What is the first ionisation energy of americium? It is 576 kJ/mol.

The first ionisation energy of the cesium atom is 376 kJ/mol.

The first ionisation energy of samarium is 545 kJ/mol.

The element praseodymium has a first ionisation energy of 528 kJ/mol.

In the gas phase, dysprosium has a first ionisation energy of 573 kJ/mol as a free atom.

Rhenium's first ionisation energy is 756 kJ/mol.